Simulation summary

γ′-WCo₃ was studied in r²SCAN, where its volume equals 11 Å³ per atom. Measurements on WCo3 (P63/mmc) find a volume of 11.69 Å³/atom (diffraction).
Within r²SCAN+rVV10, In3TeCl7 (Cm) is found to have a mean electron effective mass of 0.45 electron masses.
Within r²SCAN, the (101) surface of Fe₂Rh₃Pd (No. 123) is found to have a surface energy of 2.4 J/m².
Within r²SCAN, K₃PaNb₂O₉ (No. 164) is found to have a field gradient Vzz (Pa) of -9.75 ×10²¹ V/m², a field gradient's asymmetry (Pa) of 0.00, a field gradient Vzz (Nb) of 0.69 ×10²¹ V/m², a field gradient's asymmetry (Nb) of 0.00, a quadrupole coupling size (Nb) of 5.33 MHz and a highest NQR line (Nb) of 0.888 MHz.
NbMn4Ga (F-43m) was studied in r²SCAN, where its states at the Fermi level equals 0.77 per eV per atom.
Within r²SCAN, with independent particles, ScNb₄C₄ (No. 87) is found to have a film's extinction coefficient k at 365 nm of 2.00 and a film's refractive index n at 365 nm of 2.63.
A single molybdenum impurity atom in LaNi₂Al₃ (No. 63) was studied in r²SCAN (remark: it replaces Ni; with a chemical potential of -0.86 eV for the replaced atom), where its heat of solution from its element equals 1.33 eV.
Within r²SCAN, Mg2ScSbO6 (R3) is found to have a bulk over shear modulus of 1.74, a longitudinal sound speed of 8.03 km/s, a transverse sound speed of 4.58 km/s, a mean sound speed of 5.09 km/s, a Debye temperature of 681 K and a minimum lattice thermal conductivity of 1.9 W/(m K).
Ca₅Ir₃O₁₂ (No. 189) was studied in r²SCAN, where its net magnetic moment equals 0.1 μB per atom.
Ba₃Al₂N₄ (No. 52) was studied in r²SCAN, where its nearest neighbours (Al–N) equals 1.90 Å and its nearest neighbours (Ba–N) equals 2.64 Å.
Within r²SCAN, BaTiSi₃O₉ (No. 188) (temp. 300 K) is found to have a lattice thermal conductivity within one 100 nm grain (a) of 1.9 W/(m K), a lattice thermal conductivity within one 100 nm grain (b) of 1.9 W/(m K) and a lattice thermal conductivity within one 100 nm grain (c) of 3.8 W/(m K).
Mg8AgAl2 (Immm) was studied in r²SCAN, where its mean Bader charge (Mg) equals 1.37 e, its mean Bader charge (Ag) equals -3.84 e and its mean Bader charge (Al) equals -3.55 e.
Rb₂NiSnBr₆ (No. 225) was studied in r²SCAN+U+rVV10, where its energy above hull equals 49 meV/atom, its density equals 4.31 g/cm³ and its formation energy with spin-orbit coupling equals -1.222 eV/atom.
a pentatitanium trisilicide (101̄0) (P6₃/mcm)/bismuth orthosilicate (110) (I4̄3d) stack was studied in r²SCAN+rVV10, where its shortest distance across equals 1.81 Å and its interface dipole equals -0.541 eV.
Ge_Ta in amorphous O₇₁.₄₃Ta₂₈.₅₇ was studied in HSE (remark: this method missed its lab check; a learned potential made the glass), where its standard deviation over sites of the vertical level above valence band (charge 0 to -1) equals 0.39 eV, its standard deviation over sites of the vertical level above valence band (charge -2 to -1) equals 0.61 eV and its standard deviation over sites of the vertical level above valence band (charge -3 to -2) equals 0.32 eV.
Li2CrTi2S6 (C2/m) was studied in r²SCAN, where its mean electron effective mass equals 1.60 electron masses.
Within HLE17, PdNO₂F₆ (No. 65) (at a pressure of 1.5 GPa) is found to have a density of states within about 0.2 eV of the Fermi level of 0.467 states/eV per atom, a spin polarisation near the Fermi level of -94.57 % and a largest spin moment on one atom of 0.310 μB.
Pd₂CuAl (No. 123) was studied in r²SCAN, where its permittivity at 633 nm (ε1) equals -8.2 and its permittivity at 633 nm (ε2) equals 18.
ordered In₀.₂Ga₀.₆Al₀.₂Sb (No. 160) was studied in HSE, where its theoretical band gap equals 0.5 eV.
inverse spinel NiGa₂O₄ (No. 91) was studied in r²SCAN+U (remark: without LO-TO splitting), where its highest zone-center phonon frequency equals 732 cm⁻¹.
Within GGA-PBEsol, corundum-type In₂S₃ is found to have a theoretical band gap of 0.4 eV. Experiment gives In2S3 (I41/amd) a band gap of 2.12 eV (powder, optical characterisation).
The (131) surface of Hf₅NbC₆ (No. 12) (top layer Hf₅NbC₆, then Hf₅NbC₆) was studied in r²SCAN, where its surface energy equals 1.8 J/m².
lautarite Ca(IO₃)₂ (No. 14) was studied in r²SCAN, where its hole mass (at 5° from [101]) equals 2.1 m_e, its hole mass (along b) equals 3.7 m_e and its hole mass (at 8° from [10−1]) equals 5.5 m_e.
Within r²SCAN, CuRh2Se4 (C2/m) is found to have a colour CIELAB (L*) of 78, a colour CIELAB (a*) of -3, a colour CIELAB (b*) of 0.00 and a colour CIELAB (C*) of 3.
BiSbO3 (C2/c) was studied in r²SCAN, where its theoretical band gap equals 2.5 eV.
Within r²SCAN+rVV10, V₅GaC₂ (No. 194) is found to have a formation energy of -0.5 eV per atom.
TaVGe₄ (No. 12) was studied in r²SCAN, where its resistivity times mean free path along worst axis equals 19.4 ×10⁻¹⁶ Ω m².
Y₂FeIr₄B₄ (No. 69) was studied in r²SCAN (remark: metallic, and in good metals electrons carry most of the heat), where its bulk over shear modulus equals 1.72, its longitudinal sound speed equals 5.68 km/s, its transverse sound speed equals 3.25 km/s, its mean sound speed equals 3.61 km/s, its Debye temperature equals 456 K and its minimum lattice thermal conductivity equals 1.2 W/(m K).
MgAu₂ (No. 12) was studied in r²SCAN, where its states at the Fermi level per eV per atom of its element (Au 5d) equals 0.068.
Within r²SCAN, C14 Laves phase DyTc₂ is found to have a colour CIELAB (L*) of 84, a colour CIELAB (a*) of 1, a colour CIELAB (b*) of 2 and a colour CIELAB (C*) of 2.
Holes in HfSeS (No. 156) was studied in r²SCAN with spin–orbit coupling (remark: The undoped crystal's own electrons and holes change the coefficient by 10 μV/K or more up to 10¹⁸ per cm³ at 900 K, and the second set's often at heavier doping and lower temperature too. Those values hang on the gap, and on giving electrons and holes the same relaxation time. r2SCAN usually makes a gap too narrow. HSE06 gives these bands a gap of 1.28 eV), where its Seebeck coefficient at 600 K (doping 1e+18 per cm³) equals 558 μV/K, its Seebeck coefficient at 600 K (doping 1e+19 per cm³) equals 363 μV/K, its Seebeck coefficient at 600 K (doping 1e+20 per cm³) equals 193 μV/K and its Seebeck coefficient at 600 K (doping 1e+21 per cm³) equals 77 μV/K.
Within r²SCAN+U+rVV10, MoO2 (R3m) (at 300 K) is found to have a frequency below which heat is carried (50%) of 115 cm-1 and a frequency below which heat is carried (90%) of 272 cm-1.